1. HfVMoC2 (R3m): r²SCAN lowest zone-centre optic mode frequency (negative when imaginary) 113.0 cm⁻¹
2. NiW2 (Fm-3m): SevenNet-l3i5 (machine-learned potential) lowest zone-centre optic mode frequency (negative when imaginary) 138.9 cm⁻¹
3. WMo2Pt (P4/mmm): EAM (force field) lowest zone-centre optic mode frequency (negative when imaginary) 81.39 cm⁻¹
4. marcasite-type RuAs2 (Pnnm): PET-MAD-S 1.6 (machine-learned potential) lowest zone-centre optic mode frequency (negative when imaginary) 130.3 cm⁻¹, average lattice thermal conductivity at 300 K 32.87 W/(m·K), directionally averaged lattice thermal conductivity at 300 K without isotope scattering 35.96 W/(m·K); vs experimental value: thermal conductivity = 16 W/(m K) (polycrystal, 295 K, laser flash)